Formula & Space group & Case & Theory & Remark & Result & measured \\
\hline
CaCu$_2$O$_4$ & I4$_1$/a, No. 88 & - & r²SCAN & - & low-frequency dielectric constant 11.6 & - \\
Cu$_2$MgSnTe$_4$ & P-42m, No. 111 & 300 K & r2SCAN+rVV10 & - & 50% thermal conductivity accumulation frequency at 100 nm grain size 43 cm^-1; 90% thermal conductivity accumulation frequency at 100 nm grain size 85 cm^-1 & - \\
ordered MgSn$_{0.5}$Ge$_{0.5}$P$_2$ & I-4, No. 82 & - & HSEsol & - & V/N 23.0 Å³ per atom & - \\
SrMnO2Br & Cmcm & - & r2SCAN+U & - & energy separation to the next valence band of the same spin 0.00 eV & - \\
bismuth(III) sulfide (Bi$_2$S$_3$) & Fddd, No. 70 & - & r2SCAN+rVV10 & - & shear modulus G 19 GPa; modulus of elasticity 47 GPa & Bi2S3 (Pnma): Young's modulus = 41.5 GPa \\
AgCd$_2$InSe$_4$ & I-42m, No. 121 & - & PET-OMAD-S+D3(BJ) (machine-learned potential) & without LO-TO splitting & highest phonon wavenumber at q = 0 (without LO–TO splitting) 213 cm^-1 & - \\
CaZn2N2 & P-3m1 & - & r2SCAN+D4 & - & ΔH$_f$ -0.59 eV per atom & - \\
HfTi4C2N3 & C2/m & (001) surface, 14.5 Å film & r2SCAN+SOC & - & electronic DOS in a window of about ±0.2 eV centered on the Fermi energy 0.308 states/eV per atom & - \\
C$_{13}$H$_{10}$ClNO$_2$ & P-1, No. 2 & - & r2SCAN+rVV10 & - & electron occupation of the 2p subshell per nitrogen atom 3.7; band center ε_2p − E$_{VBM}$ of occupied N states -6.29 eV; electron occupation of the 3p subshell per chlorine atom 5.1; band center ε_3p − E$_{VBM}$ of occupied Cl states -4.01 eV & - \\
amorphous tantalum aluminum hafnium oxide (Ta$_{0.4}$Al$_{0.31}$Hf$_{0.29}$O$_{2.045}$) & - & - & r2SCAN+rVV10 & a learned potential made the glass & mass density 7.15 g/cm³ & - \\
BaTiRuO$_6$ & P312, No. 149 & - & r²SCAN & - & density of states effective mass for electrons 8.5 m₀; CB effective density of states at 300 K 6.2e+20 cm^-3; splitting between the lowest CB and the next like-spin CB 0.46 eV; hole mass 3.4 m₀; density-of-states mass m$_d$* for holes 5.9 m₀; effective valence band density of states (300 K) 3.6e+20 cm^-3 & - \\
nickel monophosphide (NiP) & Cmcm, No. 63 & - & r²SCAN & - & calculated E$_g$ 0.00 eV & - \\
CuCo$_2$Te$_4$ & I4$_1$/amd, No. 141 & Cu$_{\mathrm{Co}}^{0}$ center, supercell size: 28 atoms & r2SCAN-L & - & electronic DOS in a window of about ±0.4 eV centered on the Fermi energy 0.474 states/eV per atom & - \\
Sc$_6$MnPd$_5$ & Immm, No. 71 & - & r²SCAN & - & largest magnetic moment from the spin density integrated over an atomic sphere 4.07 μB & - \\
Cs2NbOF5 & I4mm & - & GGA-PBEsol & - & bulk modulus B 14 GPa & - \\
Ca2CuCoN2 & Pmmm & - & r2SCAN shifted to the HSE06 gap & - & calculated onset energy in excess of the band gap E$_g$ 0.00 eV; lowest photon energy with direct absorption coefficient α$_{dir}$ ≥ 10 μm⁻¹ 1.48 eV; ideal solar cell efficiency η (thickness L = 0.5 μm, direct absorption) 32.7 % & - \\
CuCrS2 & R3m & - & r²SCAN & - & V/N 16.3 Å³ per atom & volume = 16.35 Å³/atom (diffraction) \\
beta-silicon nitride & P6$_3$/m, No. 176 & C$_{\mathrm{N}}$ center & HSE & - & (+/0) donor level above the valence band 1.13 eV; (+/0) donor level below the conduction band 4.65 eV; (0/-) acceptor level above the valence band 2.06 eV; (0/-) acceptor level below the conduction band 3.72 eV & - \\
Sc4C3 & I-43d & Se substituting for C, 1 in 12 & r²SCAN & - & unit cell dimension a 7.307 Å; average distance from the dopant site to its 4 nearest neighbors 2.545 Å; per-atom volume change ΔV/V$_0$ 4.284 % & - \\
NaLa$_2$PaS$_6$ & R3, No. 146 & - & r2SCAN + SOC & - & electronic band gap at the r2SCAN+SOC level 2.23 eV & - \\
Sc$_3$PtN & Pnma, No. 62 & - & r²SCAN & - & Sc 3d PDOS at E$_F$ (states/eV/Sc atom) 1.07; Pt 5d PDOS at E$_F$ (states/eV/Pt atom) 0.16; N 2p PDOS at E$_F$ (states/eV/N atom) 0.039 & - \\
Ta$_3$O$_7$F & Cmmm, No. 65 & (110) slab & r²SCAN & - & surface energy σ 0.74 J m⁻² & - \\
La$_4$Zr$_3$O$_{12}$ & P1, No. 1 & V$_{\mathrm{La}}$ center, 1a (0.1, 0.27, 0.57) & r2SCAN with HSE06 band edges & further charges may be stable & (3+/2+) triple donor level above the valence band 0.67 eV; (3+/2+) triple donor level below the conduction band 4.81 eV; (2+/0) transition level above the valence band 1.25 eV; (2+/0) transition level below the conduction band 4.23 eV; (0/-) acceptor level above the valence band 1.73 eV; (0/-) acceptor level below the conduction band 3.75 eV & - \\
Ba$_2$CaPt$_4$Sn$_3$ & P-4m2, No. 115 & - & r²SCAN & - & EFG V$_{zz}$ (Ba) -5.28 ×10²¹ V/m²; asymmetry parameter η of the Ba EFG tensor 0.38; magnitude of the Ba quadrupole coupling constant 30.1 MHz; highest ν$_{NQR}$(Ba) 15.4 MHz; EFG V$_{zz}$ (Ca) 3.35 ×10²¹ V/m²; asymmetry parameter η of the Ca EFG tensor 0.00 & - \\
Nb2VCo3 & P63/mmc & - & r2SCAN + SOC & - & orbital moment μ$_L$ of V for spins parallel to the a axis -0.007 μB; orbital moment μ$_L$ of Co for spins parallel to the a axis 0.053 μB; μ$_{orb}$ of Nb (spins ∥ [120]) 0.000 μB; μ$_{orb}$ of V (spins ∥ [120]) -0.008 μB; μ$_{orb}$ of Co (spins ∥ [120]) 0.049 μB & - \\
Au3InAl & P21/m & - & r²SCAN & - & electron occupation of the 3p subshell per aluminum atom 2.4; DOS-weighted average of E − E$_F$ over occupied Al 3p states -4.67 eV & - \\
Li$_2$ZnW$_2$O$_8$ & P-1, No. 2 & 600 K & r²SCAN & - & frequency at which the normalised accumulated lattice thermal conductivity reaches 50% 64 cm^-1; frequency at which the normalised accumulated lattice thermal conductivity reaches 90% 583 cm^-1 & - \\
RbNbV$_2$O$_8$ & Pnma, No. 62 & - & r2SCAN shifted to the HSE06 gap & - & lowest photon energy with direct absorption coefficient α$_{dir}$ ≥ 1 μm⁻¹ 4.14 eV; calculated onset energy in excess of the band gap E$_g$ 0.14 eV; lowest photon energy with direct absorption coefficient α$_{dir}$ ≥ 10 μm⁻¹ 4.24 eV; α$_{dir}$(589 nm) 0.00 per μm; ideal solar cell efficiency η (thickness L = 0.5 μm, direct absorption) 0.0 % & - \\
Ca3ZnGe3 & C2/m & - & r²SCAN & - & V/N 22.8 Å³ per atom & - \\
La$_2$CuInSe$_5$ & Cmc2$_1$, No. 36 & - & r²SCAN & - & energy above hull (E$_{hull}$) 43 meV/atom; atomization energy per atom 4.49 eV per atom; ρ 6.42 g/cm³ & - \\
CaCeInCl$_6$ & P-31c, No. 163 & - & r2SCAN+U & - & energy separation to the next valence band of the same spin 0.00 eV; magnitude of the VBM offset between spin channels 0.59 eV & - \\
YAgSn & P4/nmm & - & HSE & - & calculated E$_g$ 0.00 eV & - \\